Calculated properties

[r2SCAN] tetragonal InPtRh2 [P4/mmm, no. 123]: energy above the ground-state hull = 43 meV atom⁻¹, atomization energy per atom = 5.03 eV/atom, DOS at EF = 0.68 per eV per atom, bare Sommerfeld coefficient = 6.44 mJ/(mol K²), theoretical density = 13.86 g cm⁻³, SOC-corrected formation energy = -0.279 eV/atom
[r2SCAN] orthorhombic Sc4ON [Imma, no. 74]: energy above the ground-state hull = 85 meV atom⁻¹, atomization energy per atom = 5.72 eV/atom, DOS at EF = 0.68 per eV per atom, bare Sommerfeld coefficient = 9.60 mJ/(mol K²), theoretical density = 3.71 g cm⁻³
[r2SCAN] trigonal AlGaNi4Hf2 [P-3m1, no. 164]: energy above the ground-state hull = 0.0 meV atom⁻¹, atomization energy per atom = 5.35 eV/atom, DOS at EF = 0.58 per eV per atom, bare Sommerfeld coefficient = 10.96 mJ/(mol K²), theoretical density = 10.09 g cm⁻³, SOC-corrected formation energy = -0.635 eV/atom
[r2SCAN] trigonal Pd12La2Si7 [P-3, no. 147]: energy above the ground-state hull = 0.0 meV atom⁻¹, atomization energy per atom = 5.08 eV/atom, DOS at EF = 0.33 per eV per atom, bare Sommerfeld coefficient = 16.6 mJ/(mol K²), theoretical density = 8.57 g cm⁻³
[PET-OMAD-S (machine-learned potential)] sinoite (disilicon dinitride oxide) (Si2N2O): lowest ω_opt(Γ) (< 0 if imaginary) = 178.0 1/cm, αV/3 (300 K) = 1.425 ppm/°C, mean Gruneisen parameter ⟨γ⟩ (300 K) = 0.268, Cp (300 K) = 70.30 J/(mol K), entropy S at T = 298.15 K = 55.05 J/(mol K) [lab value: linear thermal expansion coefficient 2.86 10⁻⁶/K (polycrystal, 100% dense, 293 to 473 K, differential dilatometry), standard entropy 45.35 J/(mol K) (sinoite, 298.15 K)]
[r2SCAN] triclinic MgS2O7 (magnesium pyrosulfate) [P-1, no. 2]: mean atomic volume Vat (T = 300 K) = 13.71 Å³ per atom, density ρ at T = 300 K = 2.43 g cm⁻³, static bulk modulus B0 = 35 GPa, Cp(300 K) = 157 J/(mol K), specific heat c at T = 300 K = 0.781 J g⁻¹ K⁻¹
[PBEsol] rhombohedral Mg4GeSn [R-3m, no. 166]: entropy S at T = 298.15 K = 193.02 J/(mol K)
[r2SCAN] rhombohedral HfMgBi2O6 [R3, no. 146]: 50 K vibrational entropy = 27 J/(mol K), 100 K vibrational entropy = 75 J/(mol K), 200 K vibrational entropy = 166 J/(mol K), 298 K vibrational entropy = 241 J/(mol K), 600 K vibrational entropy = 397 J/(mol K), 1000 K vibrational entropy = 520 J/(mol K)
[PBEsol+DMFT] monoclinic Rh2IrSi2 [C2/m, no. 12]: Sommerfeld constant = 2.940 mJ/(mol K²)
[r2SCAN] rhombohedral ZnCuIrLa [R3m, no. 160]: energy above the ground-state hull = 73 meV atom⁻¹, atomization energy per atom = 4.55 eV/atom, DOS at EF = 0.53 per eV per atom, bare Sommerfeld coefficient = 5.00 mJ/(mol K²), theoretical density = 9.62 g cm⁻³, SOC-corrected formation energy = -0.429 eV/atom
[a learned potential, harmonic, on a structure that the potential relaxed and DFT didn't] orthorhombic AlCaB3O7 [Cmme, no. 67]: upper-to-lower edge frequency ratio of the lowest phonon band gap (machine-learning potential, 1 if no gap) = 1, EZP (ML potential) = 115.0 meV atom⁻¹, harmonic lattice entropy at 298 K from ML force field phonons = 119 J/(mol K)
[r2SCAN+rVV10] tetragonal Sn2Sb [I4/mmm, no. 139]: energy above the ground-state hull = 193 meV atom⁻¹, atomization energy per atom = 3.06 eV/atom, DOS at EF = 0.46 per eV per atom, bare Sommerfeld coefficient = 3.27 mJ/(mol K²), theoretical density = 7.34 g cm⁻³, SOC-corrected formation energy = 0.189 eV/atom
[r2SCAN+rVV10] amorphous B10C76H14 (ρ = 1.926 g/cm³) (remark: a learned potential made the glass): vibrational entropy (300 K) = 0.726 k_B per atom, zero-point energy = 178 meV atom⁻¹
[self-consistent phonons (a learned potential corrected by r2SCAN, on DFT's structure as the potential relaxed it when warm)] monoclinic TaTi5C6 [C2/m, no. 12], temperature: 300: SCPH phonon entropy Sph(300 K) from an ML potential with an r²SCAN correction = 164 J/(mol K), lowest temperature of dynamical stability from SCPH with an r2SCAN-corrected MLIP = 0.0 K, lattice anharmonicity σ at 300 K (SCPH with an r²SCAN-corrected force field, zero-point effects omitted) = 0.12
[r2SCAN, harmonic, at constant volume] half-Heusler SnAuMg: constant-volume heat capacity at 298 K (r2SCAN, harmonic approximation) = 71.7 J/(mol K)
[r2SCAN+rVV10] amorphous HfO2–ZrO2–Y2O3–Sc2O3 (43.9 mol% HfO2, 34.1 mol% ZrO2, 12.2 mol% Y2O3, 9.8 mol% Sc2O3) (remark: a learned potential made the glass): vibrational entropy (300 K) = 2.38 k_B per atom, zero-point energy = 66.2 meV atom⁻¹
[r2SCAN] cubic InTiNi2 [Fm-3m, no. 225]: 50 K vibrational entropy = 15.2 J/(mol K), 100 K vibrational entropy = 47.2 J/(mol K), 200 K vibrational entropy = 101.6 J/(mol K), 298 K vibrational entropy = 138.0 J/(mol K), 600 K vibrational entropy = 205.6 J/(mol K), 1000 K vibrational entropy = 256.4 J/(mol K)
[PBEsol+DMFT] orthorhombic Fe3CoN4 [Amm2, no. 38]: Sommerfeld constant = 13.424 mJ/(mol K²)
[r2SCAN+rVV10] triclinic Nb2LiOTe4Cl10 [P1, no. 1]: energy above the ground-state hull = 28 meV atom⁻¹, atomization energy per atom = 3.63 eV/atom, DOS at EF = 0.22 per eV per atom, bare Sommerfeld coefficient = 9.4 mJ/(mol K²), theoretical density = 3.74 g cm⁻³, SOC-corrected formation energy = -1.345 eV/atom
[r2SCAN+rVV10] monoclinic Ta3SBr7 [Cm, no. 8]: Cv (T = 50 K) = 90 J/(mol K), Cv (T = 100 K) = 182 J/(mol K), Cv (T = 200 K) = 242 J/(mol K), Cv (T = 298 K) = 258 J/(mol K), Cv (T = 600 K) = 271 J/(mol K), Cv (T = 1000 K) = 273 J/(mol K)
[r2SCAN] cubic GaMg3N [Pm-3m, no. 221]: lowest ω_opt(Γ) (< 0 if imaginary) = 162.2 1/cm, αV/3 (300 K) = 13.15 ppm/°C, mean Gruneisen parameter ⟨γ⟩ (300 K) = 1.389, Cp (300 K) = 110.20 J/(mol K), entropy S at T = 298.15 K = 124.20 J/(mol K)
[r2SCAN] tetragonal GaSbO4 (gallium antimonate) [I4_1md, no. 109]: 50 K vibrational entropy = 3.6 J/(mol K), 100 K vibrational entropy = 18.6 J/(mol K), 200 K vibrational entropy = 58.8 J/(mol K), 298 K vibrational entropy = 96.6 J/(mol K), 600 K vibrational entropy = 183.0 J/(mol K), 1000 K vibrational entropy = 255.0 J/(mol K)
[r2SCAN] orthorhombic Ni2Ca3As3 [Cmcm, no. 63]: energy above the ground-state hull = 58 meV atom⁻¹, atomization energy per atom = 3.97 eV/atom, DOS at EF = 0.46 per eV per atom, bare Sommerfeld coefficient = 8.72 mJ/(mol K²), theoretical density = 4.88 g cm⁻³
[PBEsol+DMFT] hexagonal Ga2NiZr6 [P-62m, no. 189]: Sommerfeld constant = 24.624 mJ/(mol K²)